Computed values

crystal	symmetry	system	theory	volume [Å^3/atom]	expt.
Mn2Fe6O11	P2	-	r2SCAN+rVV10	10.3	-
LuNi	I41/amd	-	DFT (r2SCAN)	18.5	-
BaAlGeH	P3m1	-1% biaxial strain in the (0001) plane	DFT (r2SCAN)	21.2	unstrained BaAlGeH (P3m1): volume 21.32 Å³/atom (300 K, diffraction)
KMn2F6	Fm-3m	-	r2SCAN+U	14.4	-
CuAu2RhO4	C2/m	-	DFT (r2SCAN)	12.4	-
Mn2Pt2SbTe	P-4m2	-	DFT (r2SCAN)	20.5	-
ThCuPO	R-3m	-	DFT (r2SCAN)	16.8	-
sodium hexachloroplumbate	P312	-	DFT (r2SCAN)	27.3	-
MgRh4Zn3	P4/mmm	-	DFT (r2SCAN)	13.6	-
orthorhombic Sr2Si	Pnma	-	DFT (PBE)	33.5	volume 33.35 Å³/atom (diffraction)
fluoroperovskite cesium calcium fluoride	-	-	optB88-vdW	18.8	-
K2CuFeF6	Fm-3m	-	DFT (r2SCAN)	13.7	-